Calculations on MoSi2-type Cr2Al with PET-OMat-S (machine-learned potential) yield a volume per atom of 13 Å3/atom.
Calculations on Ag6AsPS8 (Pm) (-2.4% uniaxial strain along [100]) with CHGNet 0.3.0 (machine-learned potential) yield a volume per atom of 23 Å3/atom.
With r2SCAN, we obtain for the rubidium thallium fluoride RbTl3F6 (P2_1/c) a volume per atom of 20 Å3/atom.
Calculations on Sc2Si4O11 (P-1) (-0.8% uniaxial deformation along [100]) with r2SCAN+D3(BJ) yield a volume per atom of 14 Å3/atom.
Calculations on the barium copper oxide Ba2CuO3 (Immm) (-2.4% biaxial strain parallel to (001)) with PET-OMAD-S (machine-learned potential) yield a volume per atom of 16 Å3/atom.
Calculations on the tantalum iridium germanide TaIrGe (F-43m) (+0.8% biaxial strain parallel to (110)) with PBEsol yield a volume per atom of 18 Å3/atom.
With r2SCAN, we obtain for the yttrium zirconium antimonide Y5ZrSb6 (C2/m) a volume per atom of 29 Å3/atom.
With r2SCAN+rVV10, we obtain for the vanadium tungsten rhenium sulfide VWReS6 (P6_3/m) a volume per atom of 18 Å3/atom.
With r2SCAN, we obtain for CdGe3O7 (P-1) a volume per atom of 11 Å3/atom.
Calculations on the thallium cerium yttrium sulfide Tl3CeY2S6 (C2/m) with r2SCAN+rVV10 yield a volume per atom of 27 Å3/atom.
Calculations on CaRh6SiP3 (P-6m2) with r2SCAN yield a volume per atom of 14 Å3/atom.
Calculations on intermetallic Nb2Ru5 (R-3m) with PET-OMAD-S (machine-learned potential) yield a volume per atom of 15 Å3/atom.
With r2SCAN+U+rVV10, we obtain for cesium copper trichloride (C2/c) a volume per atom of 26 Å3/atom. In the lab, CsCuCl3 (P6122) shows a volume of 26.94 Å³/atom (diffraction).
Calculations on the barium antimonide Ba5Sb4 (Cmce) with HSE06 yield a volume per atom of 41 Å3/atom.
Calculations on Zr3NiLi2Al3 (P-62m) with r2SCAN yield a volume per atom of 17 Å3/atom.
Calculations on InPS4 (I-4) (+0.5% uniaxial deformation along [001]) with r2SCAN yield a volume per atom of 25 Å3/atom. In experiments on unstrained InPS4 (I-4), the volume is 23.87 Å³/atom (diffraction).
With r2SCAN, we obtain for CaRh3Si7 (R-3c) a volume per atom of 15 Å3/atom.
Calculations on the sodium copper aluminum fluoride Na2CuAlF7 (Imma) with r2SCAN yield a volume per atom of 12 Å3/atom.
Calculations on Sc3Sn (Pm-3m) with SCAN yield a volume per atom of 23 Å3/atom.
With r2SCAN, we obtain for the uranium cobalt germanide UCo2Ge2 (C2/m) a volume per atom of 16 Å3/atom. In experiments on UCo2Ge2 (I4/mmm), the volume is 15.81 Å³/atom (diffraction).
Calculations on ZrTaS2Te2 (P3m1) (-2.4% uniaxial deformation along [1-100]) with r2SCAN+D3(BJ) yield a volume per atom of 24 Å3/atom.
Calculations on γ-TiCu (P4/nmm) (+2.4% biaxial strain parallel to (100)) with PET-OMAD-S (machine-learned potential) yield a volume per atom of 14 Å3/atom. Experiment gives unstrained TiCu (P4/nmm) a volume of 14.22 Å³/atom (diffraction).
Calculations on In4SeS5 (Cm) with r2SCAN+D3(BJ) yield a volume per atom of 23 Å3/atom.
Calculations on In18Mo2SeO36 (P-3) with HSE06 yield a volume per atom of 12 Å3/atom.
Calculations on intermetallic Na4Zn (I4/mmm) with r2SCAN yield a volume per atom of 31 Å3/atom.
With MACE-MPA-0 (machine-learned potential), we obtain for AgAuAl2 (Pm) (1 + 1 superlattice) a volume per atom of 17 Å3/atom.
Calculations on intermetallic NbFe4In (F-43m) with r2SCAN yield a volume per atom of 14 Å3/atom.
Calculations on intermetallic Mg3PtPd2 (P4/mmm) with PBEsol yield a volume per atom of 15 Å3/atom.
With r2SCAN, we obtain for Nb4GeB2P (P-6m2) a volume per atom of 15 Å3/atom.
Calculations on type-I clathrate Ba4Cu3Ge20 with RPBE yield a volume per atom of 24 Å3/atom. Experimentally, it has a volume of 22.53 Å³/atom (diffraction).
Calculations on the titanium vanadium sulfide TiVS4 (P2/m) with rVV10 yield a volume per atom of 19 Å3/atom.
With r2SCAN, we obtain for intermetallic TiRhCu (C2/c) a volume per atom of 14 Å3/atom.